With r2SCAN+rVV10, we obtain for CaCrCuTe3 in P21/m, No. 11 a quadrupole coupling size (Cu) of 7.17 MHz, a highest NQR line (Cu) of 4.01 MHz, a field gradient Vzz (Cr) of -0.97 ×10²¹ V/m², a field gradient's asymmetry (Cr) of 0.99, a quadrupole coupling size (Cr) of 3.50 MHz and a highest NQR line (Cr) of 2.01 MHz. Calculations on PdTeY2 in R3m, No. 160 with rev-vdW-DF2 yield a density of states within about 0.2 eV of the Fermi level of 0.394 states/eV per atom and a mean Fermi velocity of 3.178 10⁵ m/s. Calculations on Al4Pd2Zr3 in C2/m, No. 12 with r²SCAN yield a states at the Fermi level per eV per atom of its element (Zr 4d) of 1.20, a states at the Fermi level per eV per atom of its element (Pd 4d) of 0.37 and a states at the Fermi level per eV per atom of its element (Al 3p) of 0.30. Calculations on GaAl7O12 in R-3 with r²SCAN yield a shear modulus of 155 GPa and a Young's modulus of 386 GPa. Calculations on CuAu3I4 in P-43m with r²SCAN yield a calculated band gap of 0.3 eV. Calculations on Cl7ThTl3 in Cm, No. 8 with r2SCAN+rVV10 yield an energy above hull of 37 meV/atom, a cohesive energy of 3.89 eV/atom, a density of 5.45 g/cm³ and a formation energy with spin-orbit coupling of -1.790 eV/atom. Calculations on L21 MnPd2Sn (structure from r2SCAN relaxation) with RPA (remark: from α-Mn and white Sn) yield an energy of formation of -0.6 eV/atom. Calculations on Rb5ErHfMo6O24 in R-3c with r²SCAN yield an electron mass (in the ab plane) of 3.4 m_e and an electron mass (along c) of 6.8 m_e. With r²SCAN, we obtain for Ag2PtY3 in P-3m1, No. 164 a states at the Fermi level per eV per atom of its element (Y 4d) of 0.60, a states at the Fermi level per eV per atom of its element (Pt 5d) of 0.13 and a states at the Fermi level per eV per atom of its element (Ag 4d) of 0.052. Calculations on LiMnScCl6 in P-31c with HSE06 yield a sizes of the largest moments within atomic spheres (Mn) of 4.54 μB. With HSE06 + spin-orbit coupling, we obtain for p-type conduction in B3Ba3InO9 in R-3, No. 148 (remark: The holes are so heavy that they may hop rather than move in bands, which the calculation assumes) a Seebeck coefficient at 600 K (doping 1e+18 per cm³) of 828 μV/K, a Seebeck coefficient at 600 K (doping 1e+19 per cm³) of 629 μV/K, a Seebeck coefficient at 600 K (doping 1e+20 per cm³) of 431 μV/K and a Seebeck coefficient at 600 K (doping 1e+21 per cm³) of 230 μV/K. Calculations on Cs2CuI6Y in C2/m, No. 12 with r2SCAN+rVV10 yield a band centre from the valence band top (filled shells, I 5p) of -2.27 eV. Calculations on Er2Fe3Si5 in P4/mnc, No. 128 with r²SCAN yield an energy of formation of -0.6 eV/atom. Calculations on rutile stannic oxide with r2SCAN+rVV10 yield a volume of 12 Å³/atom. In experiments on it, the volume is 11.92 Å³/atom (diffraction). With r2SCAN+rVV10, we obtain for Np3Rb3Se8Zr in R-3m, No. 166 a quadrupole coupling size (Zr) of 0.206 MHz and a highest NQR line (Zr) of 0.062 MHz. With r2SCAN+D3(BJ), we obtain for AlHf2Pt2Sb (110) in I-42d, No. 122 (d_slab = 8.8 Å) a work function of 4.1 eV. Calculations on Ba3S7Sn2 in P21/c, No. 14 with r2SCAN+rVV10 yield a vibrational free energy (50 K) of 30 meV/atom, a vibrational free energy (100 K) of 25 meV/atom, a vibrational free energy (200 K) of 2 meV/atom, a vibrational free energy (298 K) of -31 meV/atom, a vibrational free energy (600 K) of -175 meV/atom and a vibrational free energy (1000 K) of -426 meV/atom. Calculations on O_S in strontium trisulfide (SrS3) in Aea2, No. 41 (Wyckoff position 8b at (0.14, 0.17, 0.64), most favourable chemical potential limit for the defect) with r2SCAN+rVV10 with HSE06 band edges (remark: further charges may be stable) yield a formation energy with Fermi level at valence band top (charge 0) of 1.14 eV. Calculations on Ge2Mg3Ru3Si in P-62m, No. 189 with r²SCAN yield an energy of formation of -0.4 eV/atom. With r²SCAN, we obtain for a dilute Cu solute in Fe4Co3Ir in Im-3m a heat of solution of Cu of 0.16 eV, a heat of solution of Cu at saturation of 0.16 eV, a change of volume by one atom of Cu of -1.8 Å³ and an excess of the heat at saturation over that from the element of 0.00 eV. Calculations on vacancy-ordered double perovskite rubidium hexachloroplatinate(IV) (under biaxial strain of +1% in the (001) plane) with evGW0@r2SCAN yield a calculated band gap of 4.8 eV. Calculations on IrNbO6Sr2 in C2/m, No. 12 with r²SCAN yield an electron mass (normal to the bc plane) of 0.32 m_e, an electron mass (along c) of 0.79 m_e and an electron mass (along b) of 0.81 m_e. Calculations on O9RuSr3Ti2 in P-3m1, No. 164 with r²SCAN yield a volume of 12 Å³/atom. Calculations on cubic aluminum trifluoride with diffusion Monte Carlo on cohesion (with LDA's fixed nodes) yield a cohesive energy by diffusion Monte Carlo of 5.47 eV per atom. Experimentally, AlF3 (R-3c) has a cohesive energy of 5.35 eV per atom (heats of formation).